Computed values

Q: What does PBE give for FeSnSe2 in P4/nmm?
A: The ρ is 5.26 g/cc, the energy relative to competing phases is 71 meV/atom, the cohesive energy per atom is 3.64 eV/atom and the electronic DOS g(E_F) is 0.24 per eV per atom.

Task: estimate the r2SCAN+rVV10 result for Cs2IBr5 in P21/m.
Answer: volume 38.8 A^3/atom

Q: What does PBE give for LiPbBO3 in P3?
A: The ρ is 4.69 g/cc, the energy relative to competing phases is 10 meV/atom and the cohesive energy per atom is 5.31 eV/atom.

Experimentally, MgAg2Zn (Fm-3m) has a volume of 16.78 Å³/atom (diffraction).
Q: What does PBEsol give for MgAg2Zn in Fm-3m?
A: The volume is 16.2 A^3/atom.

Q: What does r2SCAN, for the best-conducting or the mean polarisation give for CaIn3 in Pm-3m?
A: The lowest plasmon energy (best-conducting or mean polarization) is 11.55 eV.

Task: estimate the r2SCAN result for Li2Hg2GeTe5 in C2.
Answer: ε_elec from r2SCAN 8.75

In experiments on unstrained CdSe (P63mc), the volume is 28.05 Å³/atom (diffraction).
Q: What does LDA give for cubic cadmium selenide in F-43m (-1.6% [001] uniaxial strain)?
A: The volume is 27.7 A^3/atom.

As measured, Sr2NiTeO6 (C2/m) has an optical gap of 3.71 eV (from a Tauc plot for direct transitions, at 298 K, by diffuse reflectance, on a powder).
Q: What does HSE06 give for Sr2NiTeO6 in I4/m?
A: The theoretical E_g (direct) is 3.69 eV.

Q: What does r2SCAN give for WVN2 in P-6m2?
A: The lowest optical phonon frequency at Γ (imaginary shown as negative) is 212.2 cm^-1, the phonon-limited in-plane resistivity ρ_ab at 300 K is 17.93 μΩ cm, the phonon-limited resistivity along the c axis at 300 K is 14.27 μΩ cm, the EPC constant λ is 0.530 and the electronic mean free path ℓ at 300 K is 5.423 nm.

Measurements on NaF (Fm-3m) find a static permittivity of 5.05.
Task: estimate the PBEsol result for rock-salt NaF in Fm-3m.
Answer: ε(0) 5.2

Task: estimate the r2SCAN result for LiBiSe2 in I41/amd.
Answer: ρ 6.34 g/cc, energy relative to competing phases 26 meV/atom and cohesive energy per atom 3.02 eV/atom

Q: What does r2SCAN give for ScInAlN3 in Cc?
A: The volume is 13.2 A^3/atom.

Q: What does r2SCAN give for ZrMn6Ge5Si in P-6m2?
A: The site magnetic moment (max.) is 2.39 μB, the volume magnetization μ_0M is 0.00 T, the Fermi-level spin polarization magnitude is 0.0 % and the min(E_non-FM) − E_FM is -17 meV per magnetic atom.

Task: estimate the r2SCAN+U result for magnesium cobaltite in Fd-3m.
Answer: highest zone-centre vibrational wavenumber excluding the longitudinal-optical (LO) shift 727 cm^-1, frequency ω of the phonon with the highest infrared intensity 553 cm^-1, IR intensity ratio I_max/ΣI 59 %, maximum IR mode intensity 2088 km/mol per formula unit and ΣI_IR/V (all modes) 53.25 km/mol per Å³

Task: estimate the PBEsol result for β-yttrium disilicate (remark: without LO-TO splitting).
Answer: highest Γ-point phonon frequency 1067 cm^-1

When HfPdSi (Pnma) is measured, the volume is 16.05 Å³/atom (diffraction).
Task: estimate the AM05 result for HfPdSi in F-43m.
Answer: volume 18.1 A^3/atom

Q: What does PBEsol give for AgMo3 in P4/mmm?
A: The basal-plane ρλ is 7.070 10⁻¹⁶ Ω m², the product of resistivity and electron mean free path along the c direction is 14.40 10⁻¹⁶ Ω m², the Poisson's ratio (Hill) is 0.356, the longitudinal wave speed c_L in a polycrystal is 5.342 km s⁻¹, the polycrystalline transverse sound velocity is 2.526 km s⁻¹ and the Θ_D (elastic) is 337.8 K.

Task: estimate the r2SCAN+U result for Cr3O8 in P-1.
Answer: formation energy from the elements -1.64 eV/atom

Task: estimate the HSE06 with spin-orbit coupling where it matters, averaged at 300 K result for WMoSe4 in R3m (carriers: holes).
Answer: average effective mass of holes with the HSE06 hybrid functional 0.81 m0

When unstrained BN (cubic, F-43m) is measured, the bulk modulus is 400 GPa.
Task: estimate the rev-vdW-DF2 result for boron nitride in Fmm2 (ε_biax = +3% in the (010) plane).
Answer: bulk modulus 103 GPa

Q: What does r2SCAN+rVV10 give for Cr5S3Cl4 in P1?
A: The ρ is 3.59 g/cc, the energy relative to competing phases is 38 meV/atom and the cohesive energy per atom is 3.91 eV/atom.

Task: estimate the r2SCAN result for Ga4Ge3O12 in C2/m.
Answer: theoretical VBM–CBM gap 2.75 eV

Q: What does MACE-MPA-0 (machine-learned potential) give for In2GaN3 in P-3m1 (+1% biaxial strain in the (0001) plane)?
A: The strain energy is 2.754 meV/atom and the average in-plane normal stress (+ tensile, − compressive) is 3.644 GPa.

Q: What does r2SCAN give for KLiF2 in I-42d?
A: The ρ is 2.53 g/cc and the cohesive energy per atom is 4.04 eV/atom.

Q: What does r2SCAN+U give for KCoO2 in R-3c?
A: The formation energy from the elements is -1.25 eV/atom.

Task: estimate the PET-MAD-S 1.6 (machine-learned potential) result for AuIn2 in Fm-3m (ε_biax = +1% in the (111) plane) (remark: without LO-TO splitting).
Answer: highest Γ-point phonon frequency 114 cm^-1

In the lab, ZnNi(CN)4 (P42/mcm) shows a highest zone-centre phonon of 2214 cm⁻¹ (powder, Raman spectroscopy).
Task: estimate the r2SCAN result for zinc tetracyanonickelate in P42/mmc (remark: without LO-TO splitting).
Answer: highest Γ-point phonon frequency 2273 cm^-1

Task: estimate the r2SCAN result for Pd2Au7P in Cmcm.
Answer: volume 16.9 A^3/atom

Q: What does r2SCAN give for CaBi2S4 in R-3m?
A: The ρ is 5.31 g/cc and the energy relative to competing phases is 31 meV/atom.

Task: estimate the r2SCAN+rVV10 result for Cs2SiSb2 in Ibam.
Answer: ε(0) 9.5

Q: What does r2SCAN give for Sc3NiCuSi in Cmcm?
A: The volume is 17.4 A^3/atom.

Task: estimate the r2SCAN result for Mo3Al in Immm.
Answer: DOS within ~0.2 eV of E_F 0.708 states/eV per atom, ⟨v_F⟩ 3.985 10⁵ m/s, direction-averaged ω_p 4.893 eV and ρ_0λ averaged over transport directions 9.806 10⁻¹⁶ Ω m²